Simulation summary

[r²SCAN+U] Sr4LaMn5O13 [P2/m]: La 5d PDOS per atom integrated over occupied states = 1.1, occupied La 5d band centre relative to the VBM = -3.40 eV, La 4f PDOS per atom integrated over occupied states = 0.2, occupied La 4f band centre relative to the VBM = -2.41 eV, Mn 3d PDOS per atom integrated over occupied states = 4.9, occupied Mn 3d band centre relative to the VBM = -3.88 eV
[r²SCAN+U] CsLaCuF6 [Imma]: minimum Cu–F interatomic distance = 1.94 Å, minimum La–F interatomic distance = 2.36 Å, minimum Cs–F interatomic distance = 2.97 Å
[OFR2] InGa2Zn [P4/mmm]: electronic density of states near the Fermi level (within about 0.2 eV) = 0.398 states/eV per atom
[r²SCAN+rVV10] BaBi2Se4 [Cmcm]: electron effective mass mn* (density of states) = 0.27 m0, Nc at 300 K = 3.6e+18 cm^-3, energy offset of the second conduction band from the first = 0.14 eV, mh* = 0.79 m0, m*_DOS,h = 1.3 m0, valence band effective density of states Nv at 300 K = 3.9e+19 cm^-3
[r²SCAN] o-MgB12C2: position of the strongest Raman peak = 1024 1/cm, area % of the strongest Raman peak = 38, absolute Raman scattering efficiency of the strongest line = 1000 ×10⁻⁹ per cm per sr, spectrally integrated Raman efficiency (all bands) = 2600 ×10⁻⁹ per cm per sr, ⟨ε∞⟩ = 7.39
[r²SCAN+rVV10] FrLiHgPo2 [Cmme]: calculated min. direct gap = 1.33 eV, calculated Eg^SOC = 0.77 eV, calculated minimum direct band gap with spin-orbit coupling = 0.77 eV
[GGA-PBEsol] InGa3P3Sb [P3m1] (remark: without LO-TO splitting): top zone-centre optical mode = 361 1/cm
[r²SCAN+D3(BJ)-ATM] NaAgNb6O16 [C2]: calculated bandgap = 2.0 eV
[r²SCAN] Ba2YF7 [Pnma]: hole mass along the a-axis = 2.4 m0
[r²SCAN] Mg2Pd4AuBi [R-3m]: imaginary part of the interband dielectric function at 3 eV = 9.7, imaginary part of the interband dielectric function at 5 eV = 6.6
[DFT-LDA] 15R-ZnS, +3% (0001) biaxial strain: cell volume per atom = 20 Å³/atom; vs lab value: unstrained ZnS (15-layer polytype, R3m): volume = 19.85 Å³/atom (diffraction)
[r²SCAN+rVV10] Pm-3n Nb3Pt(100) on Fm-3m ThSe(100): work of separation W_sep = 2.57 J/m2, shortest nearest-neighbor distance across the interface = 2.56 Å, work function difference (film minus the substrate) = 1.71 eV
[r²SCAN+rVV10] Cs2Ag2PaTe4 [C222]: energy above the hull (EAH) = 132 meV per atom, cohesive energy Ec = 3.58 eV atom⁻¹, density ρ = 5.91 g cm⁻³, formation energy E_f calculated with spin–orbit coupling (SOC) = -0.824 eV atom⁻¹
[HSE] GaP, diffusion of interstitial Be, 2+ charge state: migration energy for three-dimensional diffusion = 0.98 eV
[r²SCAN+rVV10] SnGeO3 [P2_1/c], (110) surface plane, outermost layer Sn, subsurface 2 O: surface relaxation Δz of the outer Sn atoms (relative to the slab center, outward positive) = -0.54 Å
[r²SCAN+SOC] InGa5N5Sb [P3m1]: calculated bandgap = 0.0 eV